Task: estimate the DFT (PBEsol) result for Ca2Ru in #225.
Answer: lowest ω_opt(Γ) (< 0 if imaginary) 138.2 cm^-1, orientation-averaged linear thermal expansion coefficient α_L(300 K) 13.93 ppm/°C, mean Gruneisen parameter ⟨γ⟩ (300 K) 1.114, constant-pressure heat capacity (Cp) at 300 K 74.91 J/(mol K) and entropy at 298.15 K 122.82 J/(mol K)

Q: What does DFT (PBEsol) give for Pt2CuAl in #123?
A: The lowest ω_opt(Γ) (< 0 if imaginary) is 99.17 cm^-1, the orientation-averaged linear thermal expansion coefficient α_L(300 K) is 9.757 ppm/°C, the mean Gruneisen parameter ⟨γ⟩ (300 K) is 2.267, the constant-pressure heat capacity (Cp) at 300 K is 95.96 J/(mol K) and the entropy at 298.15 K is 135.36 J/(mol K).

Task: estimate the r2SCAN meta-GGA result for LaSeF in #187.
Answer: lowest ω_opt(Γ) (< 0 if imaginary) 124.0 cm^-1, orientation-averaged linear thermal expansion coefficient α_L(300 K) 11.46 ppm/°C, CTE perpendicular to c at 300 K 10.16 ppm/°C, linear thermal expansion coefficient parallel to the c axis at 300 K 14.06 ppm/°C, mean Gruneisen parameter ⟨γ⟩ (300 K) 1.607 and constant-pressure heat capacity (Cp) at 300 K 71.01 J/(mol K)

Q: What does PET-OMAD-S (machine-learned potential) give for IrCu2Al4 in Cmmm?
A: The lowest ω_opt(Γ) (< 0 if imaginary) is 86.64 cm^-1, the orientation-averaged linear thermal expansion coefficient α_L(300 K) is 13.41 ppm/°C, the mean Gruneisen parameter ⟨γ⟩ (300 K) is 2.049, the constant-pressure heat capacity (Cp) at 300 K is 161.63 J/(mol K) and the entropy at 298.15 K is 194.25 J/(mol K).

Task: estimate the r2SCAN meta-GGA result for MgCd2Se3 in #164.
Answer: lowest ω_opt(Γ) (< 0 if imaginary) 51.67 cm^-1, orientation-averaged linear thermal expansion coefficient α_L(300 K) 20.09 ppm/°C, CTE perpendicular to c at 300 K 20.00 ppm/°C, linear thermal expansion coefficient parallel to the c axis at 300 K 20.25 ppm/°C, mean Gruneisen parameter ⟨γ⟩ (300 K) 2.300 and constant-pressure heat capacity (Cp) at 300 K 151.02 J/(mol K)

Task: estimate the PET-OMAD-S (machine-learned potential) result for HfRu2TiO8 in Cmm2.
Answer: lowest ω_opt(Γ) (< 0 if imaginary) 96.28 cm^-1, orientation-averaged linear thermal expansion coefficient α_L(300 K) 3.967 ppm/°C, mean Gruneisen parameter ⟨γ⟩ (300 K) 0.967, constant-pressure heat capacity (Cp) at 300 K 231.7 J/(mol K) and entropy at 298.15 K 224.4 J/(mol K)

Task: estimate the PET-OMAD-S (machine-learned potential) result for ScSn2NbO6 in Amm2.
Answer: lowest ω_opt(Γ) (< 0 if imaginary) 64.82 cm^-1, orientation-averaged linear thermal expansion coefficient α_L(300 K) 2.768 ppm/°C, mean Gruneisen parameter ⟨γ⟩ (300 K) 0.313, constant-pressure heat capacity (Cp) at 300 K 204.2 J/(mol K) and entropy at 298.15 K 242.3 J/(mol K)

Q: What does r2SCAN meta-GGA give for Zr2N in #136?
A: The lowest ω_opt(Γ) (< 0 if imaginary) is 54.34 cm^-1, the orientation-averaged linear thermal expansion coefficient α_L(300 K) is 5.682 ppm/°C, the mean Gruneisen parameter ⟨γ⟩ (300 K) is 1.432, the constant-pressure heat capacity (Cp) at 300 K is 64.38 J/(mol K) and the entropy at 298.15 K is 69.81 J/(mol K).

Q: What does DFT (PBEsol) give for ScZrRu2 in #225?
A: The lowest ω_opt(Γ) (< 0 if imaginary) is 181.4 cm^-1, the orientation-averaged linear thermal expansion coefficient α_L(300 K) is 7.273 ppm/°C, the mean Gruneisen parameter ⟨γ⟩ (300 K) is 1.665, the constant-pressure heat capacity (Cp) at 300 K is 95.40 J/(mol K) and the entropy at 298.15 K is 121.32 J/(mol K).

Task: estimate the PET-OMAD-S (machine-learned potential) result for TiW3 in #225.
Answer: lowest ω_opt(Γ) (< 0 if imaginary) 146.3 cm^-1, orientation-averaged linear thermal expansion coefficient α_L(300 K) 5.587 ppm/°C, mean Gruneisen parameter ⟨γ⟩ (300 K) 1.613, constant-pressure heat capacity (Cp) at 300 K 94.44 J/(mol K) and entropy at 298.15 K 129.40 J/(mol K)

Q: What does PET-OMAD-S (machine-learned potential) give for VWTiRu in #216?
A: The lowest ω_opt(Γ) (< 0 if imaginary) is 187.2 cm^-1, the orientation-averaged linear thermal expansion coefficient α_L(300 K) is 6.943 ppm/°C, the mean Gruneisen parameter ⟨γ⟩ (300 K) is 1.752, the constant-pressure heat capacity (Cp) at 300 K is 92.68 J/(mol K) and the entropy at 298.15 K is 113.00 J/(mol K).

Q: What does DFT-LDA give for wurtzite ZnSe in #186?
A: The lowest ω_opt(Γ) (< 0 if imaginary) is 55.70 cm^-1, the orientation-averaged linear thermal expansion coefficient α_L(300 K) is 6.508 ppm/°C, the CTE perpendicular to c at 300 K is 6.671 ppm/°C, the linear thermal expansion coefficient parallel to the c axis at 300 K is 6.184 ppm/°C, the mean Gruneisen parameter ⟨γ⟩ (300 K) is 0.769 and the constant-pressure heat capacity (Cp) at 300 K is 47.34 J/(mol K).
In the lab, ZnSe (F-43m) shows a linear thermal expansion coefficient of 7.7 10⁻⁶/K and a heat capacity of 50.6 J/(mol K) (300 K). In the lab, ZnSe (sphalerite, F-43m) shows a linear thermal expansion coefficient of 7.1 10⁻⁶/K. In the lab, ZnSe (zinc blende, F-43m) shows a linear thermal expansion coefficient of 7.4 10⁻⁶/K. In the lab, ZnSe (zincblende, F-43m) shows a Grüneisen parameter of 0 (low-temperature limit, from thermal expansion).

Task: estimate the r2SCAN meta-GGA result for Ir2Rh in #71.
Answer: lowest ω_opt(Γ) (< 0 if imaginary) 128.6 cm^-1, orientation-averaged linear thermal expansion coefficient α_L(300 K) 6.809 ppm/°C, mean Gruneisen parameter ⟨γ⟩ (300 K) 2.467, constant-pressure heat capacity (Cp) at 300 K 74.40 J/(mol K) and entropy at 298.15 K 102.06 J/(mol K)

Q: What does PET-OMAD-S (machine-learned potential) give for TiRhPdCu in Pmmm?
A: The lowest ω_opt(Γ) (< 0 if imaginary) is 137.0 cm^-1, the orientation-averaged linear thermal expansion coefficient α_L(300 K) is 11.52 ppm/°C, the mean Gruneisen parameter ⟨γ⟩ (300 K) is 2.281, the constant-pressure heat capacity (Cp) at 300 K is 96.28 J/(mol K) and the entropy at 298.15 K is 127.68 J/(mol K).

Task: estimate the r2SCAN meta-GGA result for ordered Hf0.5Ti0.5O2 in #13.
Answer: lowest ω_opt(Γ) (< 0 if imaginary) 111.5 cm^-1, orientation-averaged linear thermal expansion coefficient α_L(300 K) 2.679 ppm/°C, mean Gruneisen parameter ⟨γ⟩ (300 K) 0.636, constant-pressure heat capacity (Cp) at 300 K 56.01 J/(mol K) and entropy at 298.15 K 54.60 J/(mol K)

Q: What does r2SCAN meta-GGA give for WRh in #123?
A: The lowest ω_opt(Γ) (< 0 if imaginary) is 137.2 cm^-1, the orientation-averaged linear thermal expansion coefficient α_L(300 K) is 6.504 ppm/°C, the CTE perpendicular to c at 300 K is 5.520 ppm/°C, the linear thermal expansion coefficient parallel to the c axis at 300 K is 8.474 ppm/°C, the mean Gruneisen parameter ⟨γ⟩ (300 K) is 2.276 and the constant-pressure heat capacity (Cp) at 300 K is 48.72 J/(mol K).

Task: estimate the DFT (PBEsol) result for CdAs2 in #98.
Answer: lowest ω_opt(Γ) (< 0 if imaginary) 49.95 cm^-1, orientation-averaged linear thermal expansion coefficient α_L(300 K) 7.312 ppm/°C, mean Gruneisen parameter ⟨γ⟩ (300 K) 0.599, constant-pressure heat capacity (Cp) at 300 K 71.70 J/(mol K) and entropy at 298.15 K 120.30 J/(mol K)

Q: What does DFT (PBEsol) give for TiSi5C6 in #156?
A: The lowest ω_opt(Γ) (< 0 if imaginary) is 88.32 cm^-1, the orientation-averaged linear thermal expansion coefficient α_L(300 K) is 1.602 ppm/°C, the mean Gruneisen parameter ⟨γ⟩ (300 K) is 0.448, the constant-pressure heat capacity (Cp) at 300 K is 174.8 J/(mol K) and the entropy at 298.15 K is 135.1 J/(mol K).

Task: estimate the DFT (PBEsol) result for Au3TaTe4 in #215.
Answer: lowest ω_opt(Γ) (< 0 if imaginary) 36.24 cm^-1, average high-frequency dielectric constant 10.69, mean Gruneisen parameter ⟨γ⟩ (300 K) 0.583, constant-pressure heat capacity (Cp) at 300 K 194.96 J/(mol K), entropy at 298.15 K 371.04 J/(mol K) and long-wavelength refractive index n_∞ averaged over polarisation directions 3.270

Q: What does DFT (PBEsol) give for BaCuSb in P-6m2?
A: The lowest ω_opt(Γ) (< 0 if imaginary) is 88.30 cm^-1, the orientation-averaged linear thermal expansion coefficient α_L(300 K) is 14.58 ppm/°C, the CTE perpendicular to c at 300 K is 11.30 ppm/°C, the linear thermal expansion coefficient parallel to the c axis at 300 K is 21.13 ppm/°C, the mean Gruneisen parameter ⟨γ⟩ (300 K) is 1.493 and the constant-pressure heat capacity (Cp) at 300 K is 74.43 J/(mol K).

Q: What does PET-OMAD-S (machine-learned potential) give for Nb3Rh in #225?
A: The lowest ω_opt(Γ) (< 0 if imaginary) is 161.1 cm^-1, the orientation-averaged linear thermal expansion coefficient α_L(300 K) is 7.103 ppm/°C, the mean Gruneisen parameter ⟨γ⟩ (300 K) is 1.710, the constant-pressure heat capacity (Cp) at 300 K is 95.64 J/(mol K) and the entropy at 298.15 K is 131.16 J/(mol K).

Q: What does r2SCAN meta-GGA give for MgBe2Se3 in #9?
A: The lowest ω_opt(Γ) (< 0 if imaginary) is 81.37 cm^-1, the orientation-averaged linear thermal expansion coefficient α_L(300 K) is 7.029 ppm/°C, the mean Gruneisen parameter ⟨γ⟩ (300 K) is 0.815, the constant-pressure heat capacity (Cp) at 300 K is 127.38 J/(mol K) and the entropy at 298.15 K is 150.42 J/(mol K).

Task: estimate the PET-OMAD-S (machine-learned potential) result for GaAl5P6 in #25.
Answer: lowest ω_opt(Γ) (< 0 if imaginary) 78.14 cm^-1, orientation-averaged linear thermal expansion coefficient α_L(300 K) 2.775 ppm/°C, mean Gruneisen parameter ⟨γ⟩ (300 K) 0.402, constant-pressure heat capacity (Cp) at 300 K 251.3 J/(mol K) and entropy at 298.15 K 274.1 J/(mol K)

Q: What does DFT (PBEsol) give for MgSiPAs in #24?
A: The lowest ω_opt(Γ) (< 0 if imaginary) is 90.16 cm^-1, the orientation-averaged linear thermal expansion coefficient α_L(300 K) is 2.250 ppm/°C, the mean Gruneisen parameter ⟨γ⟩ (300 K) is 0.279, the constant-pressure heat capacity (Cp) at 300 K is 86.36 J/(mol K) and the entropy at 298.15 K is 105.44 J/(mol K).

Q: What does DFT (PBEsol) give for Ba2AgP in #166?
A: The lowest ω_opt(Γ) (< 0 if imaginary) is 57.21 cm^-1, the orientation-averaged linear thermal expansion coefficient α_L(300 K) is 14.99 ppm/°C, the mean Gruneisen parameter ⟨γ⟩ (300 K) is 0.974, the constant-pressure heat capacity (Cp) at 300 K is 98.72 J/(mol K) and the entropy at 298.15 K is 196.60 J/(mol K).

Task: estimate the DFT (PBEsol) result for Ba2SrB2O6 in #166.
Answer: lowest ω_opt(Γ) (< 0 if imaginary) 89.98 cm^-1, average high-frequency dielectric constant 3.408, orientation-averaged linear thermal expansion coefficient α_L(300 K) 11.28 ppm/°C, mean Gruneisen parameter ⟨γ⟩ (300 K) 1.281, constant-pressure heat capacity (Cp) at 300 K 199.8 J/(mol K) and entropy at 298.15 K 250.5 J/(mol K)

Task: estimate the PET-OMAD-S (machine-learned potential) result for InBPAs in Pmm2.
Answer: lowest ω_opt(Γ) (< 0 if imaginary) 95.51 cm^-1, orientation-averaged linear thermal expansion coefficient α_L(300 K) 5.837 ppm/°C, mean Gruneisen parameter ⟨γ⟩ (300 K) 0.833, constant-pressure heat capacity (Cp) at 300 K 83.64 J/(mol K) and entropy at 298.15 K 102.20 J/(mol K)

Task: estimate the DFT (PBEsol) result for B20 CoSi.
Answer: lowest ω_opt(Γ) (< 0 if imaginary) 202.8 cm^-1, orientation-averaged linear thermal expansion coefficient α_L(300 K) 8.271 ppm/°C, mean Gruneisen parameter ⟨γ⟩ (300 K) 1.815, constant-pressure heat capacity (Cp) at 300 K 42.68 J/(mol K) and entropy at 298.15 K 40.18 J/(mol K)
Experimentally, it has a linear thermal expansion coefficient of 9.8 10⁻⁶/K (300 K, dilatometry), a heat capacity of 10.6 cal/(mol K) (293 K) and a standard entropy of 42.7 J/(mol K) (298 K).

Q: What does DFT (PBEsol) give for NbSi2C3 in #119?
A: The lowest ω_opt(Γ) (< 0 if imaginary) is 159.2 cm^-1, the orientation-averaged linear thermal expansion coefficient α_L(300 K) is 1.208 ppm/°C, the mean Gruneisen parameter ⟨γ⟩ (300 K) is 0.314, the constant-pressure heat capacity (Cp) at 300 K is 99.72 J/(mol K) and the entropy at 298.15 K is 90.30 J/(mol K).

Task: estimate the r2SCAN meta-GGA result for Ti2N2S in #164.
Answer: lowest ω_opt(Γ) (< 0 if imaginary) 154.6 cm^-1, orientation-averaged linear thermal expansion coefficient α_L(300 K) 9.199 ppm/°C, CTE perpendicular to c at 300 K 7.451 ppm/°C, linear thermal expansion coefficient parallel to the c axis at 300 K 12.70 ppm/°C, mean Gruneisen parameter ⟨γ⟩ (300 K) 1.923 and constant-pressure heat capacity (Cp) at 300 K 96.50 J/(mol K)

Q: What does r2SCAN meta-GGA give for ordered CoGa0.5Al0.5 in #225?
A: The lowest ω_opt(Γ) (< 0 if imaginary) is 242.6 cm^-1, the orientation-averaged linear thermal expansion coefficient α_L(300 K) is 9.634 ppm/°C, the mean Gruneisen parameter ⟨γ⟩ (300 K) is 1.775, the constant-pressure heat capacity (Cp) at 300 K is 45.58 J/(mol K) and the entropy at 298.15 K is 48.48 J/(mol K).

Task: estimate the PET-OMAD-S (machine-learned potential) result for NbWMo2 in #123.
Answer: lowest ω_opt(Γ) (< 0 if imaginary) 145.8 cm^-1, orientation-averaged linear thermal expansion coefficient α_L(300 K) 5.340 ppm/°C, CTE perpendicular to c at 300 K 5.267 ppm/°C, linear thermal expansion coefficient parallel to the c axis at 300 K 5.488 ppm/°C, mean Gruneisen parameter ⟨γ⟩ (300 K) 1.601 and constant-pressure heat capacity (Cp) at 300 K 93.88 J/(mol K)